Calculated properties

compound, space group, system, method, remark, result, expt.
BaAg₃Si, "P4/nmm, tetragonal", -, DFT-r2SCAN, -, unscreened free-electron (Drude) plasma energy 4.16 eV; lowest principal unscreened plasma frequency 3.32 eV; α_s (opaque sample) 46 %; T_vis of a 10 nm film 27 %; spectral width of the hyperbolic regime 0.00 eV; average interband dielectric loss factor ε″ over the 800–2500 nm band 13, -
"MgMoN₂ (10-12) (P6₃/mmc)/WSe₂ (0001) (P6₃/mmc), coincidence cell 2", -, -, r2SCAN+rVV10, -, separation work 0.395 J m⁻²; shortest distance across the interface 2.92 angstrom; interfacial dipole 0.0531 eV, -
C, "Fd-3m, cubic", Cᵢ-Si_C complex, DFT-r2SCAN, -, E_bind (energy cost of separating the pair) for Si_C⁰ + Cᵢ⁺ ⇌ (Si_C-Cᵢ)⁺ 1.04 eV; E_bind (energy cost of separating the pair) for Si_C⁰ + Cᵢ⁰ ⇌ (Si_C-Cᵢ)⁰ 1.18 eV; E_bind (energy cost of separating the pair) for Si_C⁰ + Cᵢ²⁻ ⇌ (Si_C-Cᵢ)²⁻ 2.92 eV, -
4H-SiC, P63mc, C on Si's site next to interstitial N, DFT-HSE06, the host may rearrange around C_Si–N_i(+3); C_Si–N_i can rearrange into a lower defect; N_i can rearrange into a lower defect, E_bind (energy cost of separating the pair) for C_Si⁰ + Nᵢ²⁺ + h⁺ ⇌ (C_Si-Nᵢ)³⁺ 3.60 eV, -
AgCu₃Al₆, "P3m1, trigonal", -, DFT-PBEsol, without LO-TO splitting, highest phonon wavenumber at q = 0 (without LO–TO splitting) 345 1/cm, -
C15 NbCo2, Fd-3m, -, DFT (LDA), -, site-resolved spin magnetic moment of Nb 0.00 μ_B; site-resolved spin magnetic moment of Co 0.00 μ_B, -
Sr₂Cu₃ZnAs₄, "P-4m2, tetragonal", -, DFT-r2SCAN, -, mean Bader charge on strontium atoms 1.43 e; mean Bader charge on copper atoms 0.06 e; mean Bader charge on zinc atoms 0.46 e; mean Bader charge on arsenic atoms -0.87 e, -
Ag₂SiS₃, "Cmc2₁, orthorhombic", -, r2SCAN+D3(BJ)-ATM, -, lowest q = 0 optical phonon frequency ν_opt (minus sign if imaginary) 22.49 1/cm; ε_∞ (isotropic average) 6.239; directionally averaged long-wavelength refractive index 2.498, -
Ir₂Al₂Si, "P-3m1, trigonal", -, DFT-r2SCAN, -, real part of the relative permittivity at 633 nm -1.1; ε″(633 nm) 6.4, -
MgTe, F-43m, -, HSE12, -, calculated band gap 3.52 eV, band gap 3.6 eV
NbV4Rh, F-43m, -1.5% uniaxial strain along [001], DFT-HSE06, -, calculated band gap 0.00 eV, -
Mg₂PbZnSe₄, "I-42m, tetragonal", -, DFT-r2SCAN, -, calculated band gap 1.71 eV, -